DFT results

[PBEsol+U] Cs3VO2S2 [Imm2]: calculated lowest direct band-gap energy E_dir = 2.560 eV
[GW (G0W0@r2SCAN)] rocksaline MoMgN2: calculated lowest direct band-gap energy E_dir = 2.257 eV
[HSEsol] orthorhombic ordered Cd0.5Zn0.5S [Amm2]: calculated lowest direct band-gap energy E_dir = 1.605 eV, median optical excitation energy = 6.008 eV
[HSE06+D3(BJ)] trigonal Ga6Se5S [P3m1], at 3 gigapascals: calculated lowest direct band-gap energy E_dir = 1.909 eV
[r2SCAN+D4] tetragonal ordered ZnS0.5Se0.5 [I-42d], -0.5% equibiaxial strain in (110): calculated lowest direct band-gap energy E_dir = 2.308 eV
[DD-RSH-CAM] rhombohedral SnPb3O6 [R-3]: calculated lowest direct band-gap energy E_dir = 2.708 eV
[revTPSS] monoclinic Bi2Ag2Pb2Se3S3 [Pm]: calculated lowest direct band-gap energy E_dir = 1.072 eV
[HSE06 hybrid DFT] tetragonal zinc diphosphide, +3% equibiaxial strain in (001): calculated lowest direct band-gap energy E_dir = 2.020 eV [experiment: unstrained ZnP2 (P43212): smallest direct gap = 2.46 eV (at an unstated temperature)]
[HSE06 hybrid DFT] monoclinic Zn3Sr2BaO6 [C2]: calculated lowest direct band-gap energy E_dir = 3.837 eV
[r2SCAN0] Ba2Bi2O2S3 [C2/m], -1.5% biaxial strain in the (100) plane: calculated lowest direct band-gap energy E_dir = 3.238 eV
[r2SCAN+D4] CdZn3O4 [R-3m], +2% biaxial strain in the (0001) plane, other dimensions held: calculated lowest direct band-gap energy E_dir = 0.791 eV [experiment: CdZn3O4 (alloy, P63mc): band gap = 2.46 eV (film, near-band-edge luminescence)]
[DD-r2SCANH] tetragonal cesium lead chloride [I4/mcm]: calculated lowest direct band-gap energy E_dir = 4.052 eV
[HSE06 hybrid DFT] Na4ZnAs2 [R-3m], -2.4% biaxial strain in the (0001) plane: calculated lowest direct band-gap energy E_dir = 1.332 eV, total energy per atom referenced to zero strain = 5.593 meV/atom, avg. in-plane stress (+ = tension) = -1.436 GPa
[r2SCAN meta-GGA] anti-K2NiF4-type Ca4Sb2O: calculated lowest direct band-gap energy E_dir = 1.540 eV
[r2SCAN+rVV10] tetragonal GaInB2N4 [I-42m], +1.6% equibiaxial strain in (110): calculated lowest direct band-gap energy E_dir = 2.012 eV
[r2SCAN meta-GGA] monoclinic Sn2AgYS4 [P2/m]: calculated lowest direct band-gap energy E_dir = 1.026 eV